Computed values

RbCd5 [P6/mmm] | BEEF-vdW | volume: 31.0 Å³ per atom
Ce2N2Cl5 [Cmmm, #65] | MACE-MPA-0 (machine-learned potential) | volume: 30.1 Å³ per atom
SnCdPb2Te4 [R3m, #160] | DFT (PBEsol) | volume: 31.1 Å³ per atom
Ag3AsSe3 [R3c] | DFT (PBEsol) | volume: 22.2 Å³ per atom [measured: volume = 23.06 Å³/atom (diffraction)]
AlAgSc2 [Fm-3m, #225] | DFT (r2SCAN) | volume: 20.0 Å³ per atom
Pd6CoFe [P4/mmm, #123], -2.25% biaxial strain in the (001) plane | PET-OMat-S (machine-learned potential) | volume: 14.3 Å³ per atom
Ca5Ge3O11 [P-1] | DFT (r2SCAN) | volume: 13.7 Å³ per atom [measured: volume = 13.60 Å³/atom (diffraction)]
AgCuTi [I4mm, #107] | hybrid DFT (HSE06) | volume: 15.3 Å³ per atom